DFT results

* La3Hf (I4/mmm): DFT-r2SCAN bandwidth of hyperbolic dispersion 0.00 eV, average interband ε₂ between 800 and 2500 nm 67
* BaNi$_{2}$(PO$_{4}$)$_{2}$ (No. 148): r2SCAN+U modulus of rigidity 53.5 GPa, modulus of elasticity 132 GPa, Poisson's ratio 0.23, volumetric mass density 4.73 g/cm3, bulk modulus (K) 70.7 GPa, universal anisotropy index (5G_V/G$_{R}$ + K$_{V}$/K$_{R}$ − 6) 1.0
* C$_{3}$H$_{3}$BrO$_{2}$ (No. 36), under 2 GPa: r2SCAN+rVV10 hole eff. mass (directional harmonic avg.) 3.890 m0, median of the energy distribution of optical transitions 8.806 eV
* NiTa2Te2O10 (P-1), at 300 K: r2SCAN+U frequency below which phonons contribute 50% of κ$_{L}$ in 100 nm grains 66 cm-1, frequency below which phonons contribute 90% of κ$_{L}$ in 100 nm grains 320 cm-1
* LaRhSn$_{2}$ (No. 63): DFT-r2SCAN partial DOS of La 5d states at E$_{F}$ per eV and La atom 0.56, partial DOS of La 4f states at E$_{F}$ per eV and La atom 0.075, partial DOS of Rh 4d states at E$_{F}$ per eV and Rh atom 0.41, partial DOS of Sn 5s states at E$_{F}$ per eV and Sn atom 0.043, partial DOS of Sn 5p states at E$_{F}$ per eV and Sn atom 0.28
* GdRh$_{3}$C (No. 221): DFT-r2SCAN avg. Bader vol. (Gd) 14.9 Å3, avg. Bader vol. (Rh) 16.5 Å3, avg. Bader vol. (C) 7.8 Å3
* Ta$_{3}$N$_{5}$ (No. 63): optB86b-vdW atomic volume 12.8 Å3/atom [measured: volume = 12.73 Å³/atom (diffraction)]
* Y$_{4}$NiRu$_{2}$ (No. 166): DFT-r2SCAN electric field gradient V$_{zz}$ at Ni 0.11 ×10²¹ V/m², asymmetry parameter of the electric field gradient at Ni 0.00, Ni quadrupolar coupling constant C$_{Q}$ (absolute value) 0.447 MHz, highest ν$_{NQR}$(Ni) 0.223 MHz, electric field gradient V$_{zz}$ at Ru -0.81 ×10²¹ V/m², asymmetry parameter of the electric field gradient at Ru 0.00